formula  space group  system  expt.  functional  remark  computed band gap [eV]
NdTbH₂I₄  P6̄m2  -  -  hybrid DFT (HSE06)  4f levels left out  3.6
BaPtZn  P-6m2  -  -  hybrid DFT (HSE06)  -  0.0
ThIBr₃  C2/m  -  -  hybrid DFT (HSE06)  -  3.9
MnWO4  P2/c  -  -  DFT (LDA)  -  0.7
ScWO₄  Cmmm  -  -  DFT (r2SCAN)  -  0.0
KNa₃MoO₅  C2/m  -  -  hybrid DFT (HSE06)  -  4.5
Na7Co2O6  C2/c  -  -  r²SCAN0  -  3.3
NaLiV₂S₄  P3̄m1  -  -  hybrid DFT (HSE06)  -  0.9
FeHgSn2  P-3m1  -  -  DFT (r2SCAN)  -  0.0
RbK2AsBr6  R3  -  -  hybrid DFT (HSE06)  -  3.9
zinc metavanadate  Amm2  -  ZnV2O6 (C2/m): band gap = 2.09 eV (powder, diffuse reflectance)  hybrid DFT (HSE06)  -  3.3
Ge₂H₆O₂S  Cmcm  -2.25% [010] uniaxial strain, lateral dimensions fixed  -  evGW0@r²SCAN  -  5.5
Li₄IrTcO₆  C2  -  -  DFT (r2SCAN)  -  0.9
Ba(N3)Cl  P21/m  -  -  hybrid DFT (HSE06)  -  5.4
Fr₄KCl₅  Immm  -  -  r²SCAN+rVV10  -  4.8
Tl₂MnTi₂Se₆  C2/m  -  -  hybrid DFT (HSE06)  -  0.7
Mg₂Sc₂Pd  I4/mmm  -  -  hybrid DFT (HSE06)  -  0.0
InAl₂Sb₃  Imm2  -  -  DFT (PBEsol)  -  0.8
CaAg₂S₂  P3̄m1  -  -  hybrid DFT (HSE06)  -  1.9
SrZrGeO₅  C2/c  -  -  hybrid DFT (HSE06)  -  5.5
CaScCu2Ge2  P-3m1  -  -  hybrid DFT (HSE06)  -  0.0
SrSnGeO₅  C2/c  -  -  hybrid DFT (HSE06)  -  4.3
PtAu  P4/nmm  -  Au0.5Pt0.5 (alloy): band gap = 0 eV (metallic, no gap)  WC  -  0.0
GeSiO₄  Fdd2  [001] axis strained uniaxially by -1.5%  -  r²SCAN0  -  7.6